When Sr₃Ta₂VO₉ (P3̄m1) is calculated with r²SCAN+U, the atomic volume is 12.9 Å³/atom. When CaV2O4 (Fd-3m) is calculated with DFT (r2SCAN), the atomic volume is 12.0 Å³/atom. When CaV2O4 (Pnma) is measured, the volume is 10.54 Å³/atom (diffraction). We ran DFT (r2SCAN) on Li4NI (Pbcm) and found that its atomic volume is 18.0 Å³/atom. We ran r²SCAN+U on Th2S3-type Ti₂O₃ and found that its atomic volume is 9.2 Å³/atom. In experiments on Ti2O3 (R-3c), the volume is 10.53 Å³/atom (diffraction). We ran DFT (r2SCAN) on Co₄Ir (I4/m) and found that its atomic volume is 11.8 Å³/atom. When Zn₂SeS (P4̄m2) is calculated with DFT (r2SCAN), the atomic volume is 21.1 Å³/atom. We ran mBEEF on Ag3In (I4/mmm) (+0.8% uniaxial strain along [001]) and found that its atomic volume is 18.4 Å³/atom. Experiment gives unstrained Ag3In (Pm-3m) a volume of 17.79 Å³/atom (diffraction). We ran r²SCAN+rVV10 on Sn₃Bi₂ (R3̄m) and found that its atomic volume is 35.9 Å³/atom. When LaScTiIr₂ (I4̄m2) is calculated with DFT (r2SCAN), the atomic volume is 21.0 Å³/atom. We ran rVV10 on Al₂B (P3̄m1) and found that its atomic volume is 14.3 Å³/atom. When KSnSb (P6₃mc) is calculated with hybrid DFT (HSE06), the atomic volume is 36.9 Å³/atom. Measurements on it find a volume of 35.89 Å³/atom (diffraction). When TaIrSi (F-43m) is calculated with BEEF-vdW, the atomic volume is 17.6 Å³/atom. In experiments on TaIrSi (Pnma), the volume is 14.64 Å³/atom (diffraction). When KLiCu₂Se₂ (P3̄m1) is calculated with DFT (r2SCAN), the atomic volume is 19.8 Å³/atom. We ran PET-OMAD-S (machine-learned potential) on AgCu₈ (I4/mmm) (+1.6% biaxial strain in the (001) plane) and found that its atomic volume is 12.0 Å³/atom. We ran DFT (r2SCAN) on InI (Cmcm) and found that its atomic volume is 37.8 Å³/atom. In the lab, it shows a volume of 37.35 Å³/atom (diffraction). We ran optB88-vdW on Sr₂SeTe (P4/nmm) and found that its atomic volume is 39.4 Å³/atom. When TaMnCo₄ (F4̄3m) is calculated with OFR2, the atomic volume is 11.9 Å³/atom. When HfTe (P6̄m2) is calculated with TM, the atomic volume is 22.6 Å³/atom. We ran r²SCAN+rVV10 on Sb₄SiTe₇ (P3̄m1) and found that its atomic volume is 31.3 Å³/atom. When C₂₀H₁₉Br (Pc) is calculated with r²SCAN+rVV10, the atomic volume is 9.3 Å³/atom. We ran r²SCAN+U on Ce₃AmV₄O₁₆ (P4̄m2) and found that its atomic volume is 14.7 Å³/atom. We ran MACE-MPA-0 (machine-learned potential) on Ta₂CN (P3̄m1) and found that its atomic volume is 11.0 Å³/atom. We ran DFT (r2SCAN) on FePt₂Cu (Pmmm) and found that its atomic volume is 13.7 Å³/atom. When CsNaZnCl₄ (P2₁/m) is calculated with r²SCAN+rVV10, the atomic volume is 28.0 Å³/atom. When MnAu₂Zn₅ (I4/mmm) is calculated with DFT (r2SCAN), the atomic volume is 14.9 Å³/atom. When Hf₃Zr₃CoAl₂ (P6̄2m) is calculated with DFT (r2SCAN), the atomic volume is 19.8 Å³/atom. When Ca2BiO2(AsO4) (Cmc21) is calculated with DFT (r2SCAN), the atomic volume is 14.7 Å³/atom. When Ca2BiO2(AsO4) (Cmc21) is measured, the volume is 14.75 Å³/atom (diffraction). We ran DFT (r2SCAN) on Li₃MgGeP₃ (Cc) and found that its atomic volume is 18.4 Å³/atom. When CuCoIn2Se5 (P1) is calculated with r²SCAN+rVV10, the atomic volume is 23.6 Å³/atom. We ran hybrid DFT (HSE06) on Ta₂PtCu₃ (R3̄m) and found that its atomic volume is 14.3 Å³/atom. When RbPuIrO₆ (C2/m) is calculated with DFT (r2SCAN), the atomic volume is 16.2 Å³/atom. When SrCO₃ (R3m) (-2.25% biaxial strain in the (11-20) plane) is calculated with DFT-PBEsol, the atomic volume is 12.2 Å³/atom. In experiments on unstrained SrCO3 (Pnma), the volume is 12.76 Å³/atom (diffraction).